DFT results

- HfMoO4 [C2/m, no. 12]: r²SCAN+U isochoric heat capacity (50 K) 15.6 J/(mol K), isochoric heat capacity (100 K) 44.4 J/(mol K), isochoric heat capacity (200 K) 89.4 J/(mol K), isochoric heat capacity (298 K) 114.0 J/(mol K), isochoric heat capacity (600 K) 138.6 J/(mol K), isochoric heat capacity (1000 K) 145.2 J/(mol K)
- TaNi9Sn2 [P4/mmm, no. 123]: DFT-r2SCAN energy above hull 0.0 meV/atom, cohesive energy 4.91 eV/atom, states at Fermi level 0.32 per eV per atom, unenhanced Sommerfeld coefficient 9.0 mJ/(mol K²), density 10.6 g/cm³, formation energy with spin-orbit coupling -0.212 eV/atom
- silicon diselenide (SiSe2) [Cc, no. 9]: PET-OMAD-S (machine-learned potential) lowest optical phonon at the zone centre (negative if imaginary) 34.99 cm⁻¹, mean linear thermal expansion coefficient at 300 K 15.15 10⁻⁶/K, mean Grüneisen parameter at 300 K 0.646, heat capacity at constant pressure at 300 K 67.53 J/(mol K), entropy at 298.15 K 102.24 J/(mol K) [lab value: SiSe2 (phase not stated): standard entropy = 94 J/(mol K) (298 K)]
- IrCuAl2 [P4/mmm, no. 123]: DFT-PBEsol lowest optical phonon at the zone centre (negative if imaginary) 122.7 cm⁻¹, mean linear thermal expansion coefficient at 300 K 11.84 10⁻⁶/K, mean Grüneisen parameter at 300 K 2.225, heat capacity at constant pressure at 300 K 93.20 J/(mol K), entropy at 298.15 K 116.84 J/(mol K)
- monoclinic NiCo2Se4(001), 10.5 Å film: PBEsol+DMFT electronic heat capacity coefficient γ 21.196 mJ/(mol K²)
- Zr56Ir14Si5B25 metallic glass: DFT-r2SCAN (remark: a learned potential made the glass) vibrational entropy at 300 K 3.55 k_B per atom, zero-point energy 44.9 meV/atom
- Ge3(PO4)F3 [P1]: DFT-r2SCAN vibrational entropy (50 K) 45 J/(mol K), vibrational entropy (100 K) 107 J/(mol K), vibrational entropy (200 K) 209 J/(mol K), vibrational entropy (298 K) 286 J/(mol K), vibrational entropy (600 K) 450 J/(mol K), vibrational entropy (1000 K) 582 J/(mol K)
- Ta5V5Si6 [Amm2, no. 38]: DFT-r2SCAN energy above hull 12 meV/atom, cohesive energy 6.35 eV/atom, states at Fermi level 0.53 per eV per atom, unenhanced Sommerfeld coefficient 20.0 mJ/(mol K²), density 9.63 g/cm³, formation energy with spin-orbit coupling -0.656 eV/atom
- Ca3MoN3 [P6_3/m, no. 176]: DFT-r2SCAN energy above hull 66 meV/atom, cohesive energy 4.75 eV/atom, states at Fermi level 0.30 per eV per atom, unenhanced Sommerfeld coefficient 4.97 mJ/(mol K²), density 3.48 g/cm³
- CaCu5-type YCu5 [P6/mmm]: DFT-r2SCAN vibrational entropy (50 K) 19.2 J/(mol K), vibrational entropy (100 K) 69.6 J/(mol K), vibrational entropy (200 K) 152.4 J/(mol K), vibrational entropy (298 K) 207.6 J/(mol K), vibrational entropy (600 K) 309.0 J/(mol K), vibrational entropy (1000 K) 385.2 J/(mol K)
- a-Si37Sb20Te43: r²SCAN+rVV10 (remark: a learned potential made the glass) vibrational entropy at 300 K 4.70 k_B per atom, zero-point energy 32.7 meV/atom
- Ca2Mg(PO4)2·2H2O [P-1, no. 2]: DFT-r2SCAN vibrational entropy (50 K) 10 J/(mol K), vibrational entropy (100 K) 53 J/(mol K), vibrational entropy (200 K) 162 J/(mol K), vibrational entropy (298 K) 256 J/(mol K), vibrational entropy (600 K) 484 J/(mol K), vibrational entropy (1000 K) 688 J/(mol K)
- a-(SnO2)0.488(In2O3)0.22(SiO2)0.293: r²SCAN+rVV10 (remark: a learned potential made the glass) vibrational entropy at 300 K 2.32 k_B per atom, zero-point energy 74.9 meV/atom
- Mg2HfPd2 [Cmmm, no. 65]: DFT-r2SCAN energy above hull 90 meV/atom, cohesive energy 4.12 eV/atom, states at Fermi level 0.47 per eV per atom, unenhanced Sommerfeld coefficient 5.60 mJ/(mol K²), density 7.46 g/cm³, formation energy with spin-orbit coupling -0.520 eV/atom
- RbRhIrSb2 [I-4m2, no. 119]: r²SCAN+rVV10 energy above hull 5 meV/atom, cohesive energy 4.41 eV/atom, states at Fermi level 0.30 per eV per atom, unenhanced Sommerfeld coefficient 3.50 mJ/(mol K²), density 8.02 g/cm³, formation energy with spin-orbit coupling -0.430 eV/atom
- IrBiTe [P213]: DFT-r2SCAN lowest optical phonon at the zone centre (negative if imaginary) 78.12 cm⁻¹, mean linear thermal expansion coefficient at 300 K 7.400 10⁻⁶/K, mean Grüneisen parameter at 300 K 1.583, heat capacity at constant pressure at 300 K 72.90 J/(mol K), entropy at 298.15 K 113.82 J/(mol K)
- CaMg2Sb2 [P-3m1, no. 164], at 6 GPa: DFT-PBEsol lowest optical phonon at the zone centre (negative if imaginary) 89.37 cm⁻¹, mean linear thermal expansion coefficient at 300 K 8.903 10⁻⁶/K, thermal expansion coefficient across the c axis at 300 K 7.531 10⁻⁶/K, thermal expansion coefficient along the c axis at 300 K 11.65 10⁻⁶/K, mean Grüneisen parameter at 300 K 1.131, heat capacity at constant pressure at 300 K 117.15 J/(mol K)
- MoRu [Pmmn, no. 59]: PBEsol+DMFT electronic heat capacity coefficient γ 5.208 mJ/(mol K²)
- YbNi2H6 [P6/mmm, no. 191]: DFT-r2SCAN energy above hull 0.0 meV/atom, cohesive energy 3.18 eV/atom, states at Fermi level 0.47 per eV per atom, unenhanced Sommerfeld coefficient 9.90 mJ/(mol K²), density 7.27 g/cm³, formation energy with spin-orbit coupling -0.372 eV/atom
- SrHg4F12 [Im-3]: DFT-r2SCAN energy above hull 55 meV/atom, cohesive energy 2.70 eV/atom, states at Fermi level 0.32 per eV per atom, unenhanced Sommerfeld coefficient 12.8 mJ/(mol K²), density 5.83 g/cm³, formation energy with spin-orbit coupling -1.861 eV/atom
- SrGeOS [Pbcm]: DFT-r2SCAN vibrational entropy (50 K) 12.0 J/(mol K), vibrational entropy (100 K) 37.6 J/(mol K), vibrational entropy (200 K) 83.6 J/(mol K), vibrational entropy (298 K) 117.2 J/(mol K), vibrational entropy (600 K) 182.4 J/(mol K), vibrational entropy (1000 K) 232.4 J/(mol K)
- Hf2PdAl3 [R-3m, no. 166]: PBEsol+DMFT electronic heat capacity coefficient γ 10.734 mJ/(mol K²)
- AgCo2Al3 [P4/mmm, no. 123]: DFT-r2SCAN lowest optical phonon at the zone centre (negative if imaginary) 75.66 cm⁻¹, mean linear thermal expansion coefficient at 300 K 10.81 10⁻⁶/K, mean Grüneisen parameter at 300 K 1.653, heat capacity at constant pressure at 300 K 136.26 J/(mol K), entropy at 298.15 K 154.08 J/(mol K)
- alpha-magnesium sesquicarbide (Mg2C3): first-order quasi-harmonic phonons in HSE06 (with r²SCAN's k-mesh correction) Reuss bulk modulus at 300 K by HSE06 89.8 GPa, mean linear thermal expansion from 300 to 1000 K by HSE06 10.0 10⁻⁶/K, mean linear thermal expansion at 300 K by HSE06 8.1 10⁻⁶/K, mean Grüneisen parameter at 300 K by HSE06 1.00, heat capacity at constant pressure at 300 K by HSE06 84.0 J/(mol K), thermal pressure coefficient at 300 K by HSE06 2.20 MPa/K [lab value: Mg2C3 (C2/m): bulk modulus = 103 GPa (powder, X-ray diffraction in a diamond anvil cell)]
- Ti4AlC2O [Amm2, no. 38]: PBEsol+DMFT electronic heat capacity coefficient γ 8.456 mJ/(mol K²)
- La2MgNi3As4 [P-4m2, no. 115]: DFT-r2SCAN energy above hull 73 meV/atom, cohesive energy 4.43 eV/atom, states at Fermi level 0.38 per eV per atom, unenhanced Sommerfeld coefficient 8.9 mJ/(mol K²), density 7.11 g/cm³
- D022 WNi3: PBEsol+DMFT electronic heat capacity coefficient γ 8.356 mJ/(mol K²)
- rock-salt BaTe [Fm-3m]: PET-OMAD-S (machine-learned potential) mean linear thermal expansion coefficient at 300 K 17.65 10⁻⁶/K, mean Grüneisen parameter at 300 K 1.638, heat capacity at constant pressure at 300 K 50.54 J/(mol K), entropy at 298.15 K 101.92 J/(mol K) [lab value: standard entropy = 99.6 J/(mol K) (298 K)]
- MgAg6Sn2 [P4_2/mnm, no. 136]: DFT-r2SCAN energy above hull 45 meV/atom, cohesive energy 2.84 eV/atom, states at Fermi level 0.28 per eV per atom, unenhanced Sommerfeld coefficient 6.03 mJ/(mol K²), density 8.89 g/cm³, formation energy with spin-orbit coupling -0.012 eV/atom
- Sc2CoRu [Fm-3m, no. 225]: DFT-r2SCAN energy above hull 24 meV/atom, cohesive energy 5.20 eV/atom, states at Fermi level 0.70 per eV per atom, unenhanced Sommerfeld coefficient 6.60 mJ/(mol K²), density 6.49 g/cm³
- Y2NiSi [P2_1/m, no. 11]: DFT-r2SCAN energy above hull 33 meV/atom, cohesive energy 5.06 eV/atom, states at Fermi level 0.34 per eV per atom, unenhanced Sommerfeld coefficient 3.24 mJ/(mol K²), density 5.12 g/cm³
- EuGe2-type barium disilicide (BaSi2): DFT-r2SCAN mean linear thermal expansion coefficient at 300 K 10.42 10⁻⁶/K, mean Grüneisen parameter at 300 K 1.127, heat capacity at constant pressure at 300 K 69.48 J/(mol K), entropy at 298.15 K 93.63 J/(mol K) [lab value: BaSi2 (Pnma): linear thermal expansion coefficient = 8.2 10⁻⁶/K (293 to 923 K)]